Calculated properties

Compound; Space group; Case; Functional; Result; experiment
ZnAl2O4 spinel; Fd-3m; -; HSE06@PBE; computed band gap E_g 5.95 eV; -
ThOF₂; Pm, monoclinic; -; DFT (r2SCAN); "crystallographic density D_x 7.65 g cm⁻³; cohesion energy 6.89 eV/atom"; ThOF2 (phase not stated): density = 9.1 g/cm³
ScB₂; P6/mmm, hexagonal; on the lattice of YB2; DFT (LDA); bulk modulus B_0 95 GPa; ScB2 (P6/mmm): bulk modulus = 196 GPa (powder, high-pressure X-ray diffraction)
LuIr₂B₂; I4/mmm, tetragonal; -; DFT (r2SCAN); formation energy -0.76 eV/atom; -
SrIn₂S₄; R3̄m, rhombohedral; -; hybrid DFT (HSE06); computed band gap E_g 1.37 eV; -
ScInGaN₃; P3m1, trigonal; +2.25% biaxial strain in the (0001) plane, other dimensions held; hybrid DFT (HSE06); computed direct band gap 2.685 eV; -
CdCl₂; R3̄m, rhombohedral; +2.4% uniaxial strain along [11-20], other dimensions held; PBE+D4; lowest optical phonon frequency at Γ (imaginary shown as negative) 122.1 cm-1; -
KPbLuF₆; Amm2, orthorhombic; -; DFT (PBE); "crystallographic density D_x 6.50 g cm⁻³; cohesion energy 4.83 eV/atom"; -
Rb2S2; Immm; -; r²SCAN+rVV10; "pressure derivative of the average refractive index (dn/dP) 24.60 10⁻³ per GPa; max. stress optical coefficient (SOC) 26.4 per TPa; maximum M_2 (longitudinal acoustic mode) 21.86 10⁻¹⁵ s³/kg; largest Brillouin scattering figure of merit n⁷p²/ρv 333.9 10⁻⁹ m² s/kg"; -
NdRh₂In₇; P4/mmm, tetragonal; -; DFT (r2SCAN); "crystallographic density D_x 8.23 g cm⁻³; energy relative to the most stable decomposition products 126 meV/atom; D(E_F) 0.45 per eV per atom"; -
RhCuAl₂; P3m1, trigonal; on the lattice of AgCuAl2; DFT (r2SCAN); ρλ figure of merit for c-axis transport 9.578 10⁻¹⁶ Ω m²; -
EuGdN2; P4/nmm; -; DFT (r2SCAN); computed band gap E_g 0.00 eV; -